Q: What does r2SCAN give for ZrTa2C (Cmmm) (-1% biaxial strain in the (001) plane)?
A: The lattice constant a is 4.786 Å, the lattice constant b is 8.642 Å, the lattice constant c is 3.100 Å, the density is 12.04 g/cm³, the mean distance to the nearest neighbour is 2.204 Å and the shortest distance from C to its first shell of neighbours is 2.141 Å.

Task: estimate the HSE06 result for As2Cs2HgNa2 (#166).
Answer: lattice constant a 5.459 Å, lattice constant c 31.76 Å, density 4.025 g/cm³ and mean distance to the nearest neighbour 2.993 Å

Task: estimate the LDA result for AuI (aurous iodide) (#138).
Answer: lattice constant a 4.096 Å and lattice constant c 13.927 Å
Experimentally, AuI (P42/ncm) has a = 4.355, c = 13.709 Å (295 K, synchrotron powder XRD).

Task: estimate the r2SCAN result for 51R-carborundum (+3.6% strain applied along the [0001] axis).
Answer: lattice constant a 3.071 Å, lattice constant c 133.0 Å, density 3.127 g/cm³, mean distance to the nearest neighbour 1.893 Å, shortest distance from Si to its first shell of neighbours 1.892 Å and longest distance from Si to its first shell of neighbours 1.950 Å
Experiment gives unstrained SiC (51R, R3m) a = 3.08, c = 129 Å and a density of 3.218 g/cm³ (300 K).

Q: What does RPBE give for orthorhombic zinc monoarsenide?
A: The lattice constant a is 5.816 Å, the lattice constant b is 7.408 Å and the lattice constant c is 7.735 Å.
As measured, ZnAs (Pbca) has a = 5.673, b = 7.275, c = 7.557 Å (300 K, diffraction, on the paper's own axes).

Q: What does r2SCAN give for Ca4IrLa4Ru (#139) (biaxial ε∥ = +0.5%, (001) plane)?
A: The lattice constant a is 7.902 Å, the lattice constant c is 11.79 Å, the density is 4.551 g/cm³, the mean distance to the nearest neighbour is 3.037 Å, the shortest distance from Ru to its first shell of neighbours is 2.758 Å and the longest distance from Ru to its first shell of neighbours is 2.972 Å.

Task: estimate the r2SCAN result for Fe_Co in Co4PdSe8 (#119) (on 1 of 8 sublattice sites).
Answer: lattice constant a 7.062 Å, lattice constant c 10.01 Å, mean distance from the doped site to its 6 nearest neighbours 2.455 Å and change in volume per atom 0.683 %

Task: estimate the PBEsol result for Co3Pd2Ni3 (P3m1).
Answer: lattice constant a 2.565 Å and lattice constant c 16.34 Å

Task: estimate the r2SCAN result for Al4N3P (#156).
Answer: lattice constant a 3.272 Å, lattice constant c 10.76 Å, density 3.011 g/cm³, mean distance to the nearest neighbour 1.943 Å, shortest distance from Al to its first shell of neighbours 1.894 Å and longest distance from Al to its first shell of neighbours 1.962 Å

Task: estimate the HSE06 result for CdAl4Sb4Se (R3m) (-1.2% uniaxial strain along [11-20]).
Answer: lattice constant a 4.360 Å, lattice constant c 53.44 Å, density 4.489 g/cm³, mean distance to the nearest neighbour 2.614 Å, shortest distance from Al to its first shell of neighbours 2.411 Å and longest distance from Al to its first shell of neighbours 2.679 Å

Q: What does r2SCAN give for Al substituting for Mg (12-fold site) in SrMg6Zn4 (P-6m2) (1 in 18)?
A: The lattice constant a is 7.697 Å, the lattice constant c is 4.484 Å, the mean distance from the doped site to its 12 nearest neighbours is 3.056 Å and the change in volume per atom is -1.188 %.

Q: What does r2SCAN give for Li_Cd (site 1 of 3) in Cd3Se4Te4Zn5 (#8) (on 1 of 9 sublattice sites)?
A: The lattice constant a is 7.343 Å, the lattice constant b is 4.242 Å, the lattice constant c is 28.43 Å, the mean distance from the doped site to its 4 nearest neighbours is 2.605 Å and the change in volume per atom is -1.228 %.

Task: estimate the r2SCAN result for Zn substituting for Ag in Ag2V3S6Te (P-62m) (1 in 6).
Answer: lattice constant a 5.532 Å, lattice constant c 7.990 Å, mean distance from the doped site to its 2 nearest neighbours 2.486 Å and change in volume per atom -0.545 %

Task: estimate the r2SCAN result for Sc_Sn in A15 SnV3 (#223) (on 1 of 8 sublattice sites).
Answer: lattice constant a 4.937 Å, mean distance from the doped site to its 12 nearest neighbours 2.762 Å and change in volume per atom 0.137 %

Task: estimate the r2SCAN result for AlLaTe2 (#6).
Answer: lattice constant a 4.516 Å, lattice constant b 4.420 Å, lattice constant c 6.357 Å, density 5.879 g/cm³, mean distance to the nearest neighbour 2.872 Å and β of the conventional cell 110.4 °

Q: What does PBEsol give for SrSeO4 (P21/c)?
A: The lattice constant a is 6.851 Å, the lattice constant b is 7.352 Å, the lattice constant c is 8.631 Å and the cell angle β is 126.76 degrees.
As measured, it has b = 7.34 Å (single crystal, single-crystal X-ray diffraction, on the paper's own axes).

Q: What does PBEsol give for Co4Fe3Pd (#6)?
A: The lattice constant a is 5.672 Å, the lattice constant b is 2.775 Å, the lattice constant c is 5.788 Å, the density is 9.291 g/cm³, the mean distance to the nearest neighbour is 2.404 Å and the β of the conventional cell is 90.30 °.

Q: What does HSE06 give for Se_Ti in ramsdellite-type titanium(IV) oxide (on 1 of 8 sublattice sites)?
A: The lattice constant a is 9.534 Å, the lattice constant b is 3.006 Å, the lattice constant c is 4.926 Å, the mean distance from the doped site to its 6 nearest neighbours is 2.057 Å and the change in volume per atom is 3.568 %.

Task: estimate the r2SCAN result for Ge2Sn3 (#44) (pressure: 2 GPa).
Answer: lattice constant a 4.344 Å, lattice constant b 4.343 Å, lattice constant c 30.80 Å, density 5.731 g/cm³, mean distance to the nearest neighbour 2.628 Å and shortest distance from Sn to its first shell of neighbours 2.634 Å

Q: What does HSE06 give for LiAgB2S4 (I-4)?
A: The lattice constant a is 5.410 Å, the lattice constant c is 8.414 Å, the density is 3.569 g/cm³, the mean distance to the nearest neighbour is 2.074 Å, the shortest distance from Li to its first shell of neighbours is 2.452 Å and the longest distance from Li to its first shell of neighbours is 2.452 Å.

Q: What does r2SCAN give for InGa2Al3Sb6 (P3m1) (-1% biaxial strain in the (11-20) plane)?
A: The lattice constant a is 4.376 Å, the lattice constant c is 21.36 Å, the density is 4.957 g/cm³, the mean distance to the nearest neighbour is 2.658 Å, the shortest distance from Ga to its first shell of neighbours is 2.642 Å and the longest distance from Ga to its first shell of neighbours is 2.680 Å.

Task: estimate the r2SCAN result for Ag_Rh in IrPtRhY3Zn3 (#143) (on 1 of 6 sublattice sites).
Answer: lattice constant a 7.204 Å, lattice constant c 3.840 Å, mean distance from the doped site to its 9 nearest neighbours 2.799 Å and change in volume per atom 0.517 %

Q: What does r2SCAN give for Al3MoSc2Ti2 (#119)?
A: The lattice constant a is 4.612 Å, the lattice constant c is 13.06 Å, the density is 4.335 g/cm³ and the mean distance to the nearest neighbour is 2.791 Å.

Task: estimate the r2SCAN result for AgCuLa2 (#225).
Answer: lattice constant a 7.478 Å, density 7.135 g/cm³ and mean distance to the nearest neighbour 3.238 Å

Task: estimate the r2SCAN result for K2S4SrTh (#10).
Answer: lattice constant a 7.401 Å, lattice constant b 4.271 Å and lattice constant c 7.716 Å

Q: What does r2SCAN give for YZnSn (P63/mmc)?
A: The lattice constant a is 4.453 Å and the lattice constant c is 16.18 Å.

Task: estimate the BLYP result for rhombohedral B4C (R-3m).
Answer: lattice constant a 5.676 Å and lattice constant c 12.169 Å
Experimentally, B4C (R-3m) has a = 5.598, c = 12.12 Å (boron carbide type).

Task: estimate the r2SCAN+D3(BJ) result for Bi5S4SbTe5 (#8).
Answer: lattice constant a 20.40 Å, lattice constant b 4.209 Å, lattice constant c 13.78 Å and β of the conventional cell 128.5 °

Task: estimate the HSE06 result for BrClCs2F2 (#107).
Answer: lattice constant a 4.297 Å, lattice constant c 20.35 Å, density 3.704 g/cm³, mean distance to the nearest neighbour 2.554 Å and mean distance from Cl to its nearest neighbour 2.222 Å

Task: estimate the r2SCAN+D3(BJ) result for 6R-tantalum(IV) selenide (+0.5% strain applied along the [11-20] axis).
Answer: lattice constant a 3.467 Å, lattice constant c 37.84 Å, density 8.546 g/cm³, mean distance to the nearest neighbour 2.588 Å, shortest distance from Ta to its first shell of neighbours 2.585 Å and longest distance from Ta to its first shell of neighbours 2.598 Å
Experiment gives unstrained TaSe2 (6R, R3m) a = 3.46 Å. Experiment gives unstrained TaSe2 (α) a density of 8.6 g/cm³.

Q: What does r2SCAN give for Al2OZr3 (#213)?
A: The lattice constant a is 7.368 Å.

Task: estimate the r2SCAN result for CuAlSn2O6 (R3).
Answer: lattice constant a 5.259 Å, lattice constant c 13.62 Å, density 6.473 g/cm³ and mean distance to the nearest neighbour 1.973 Å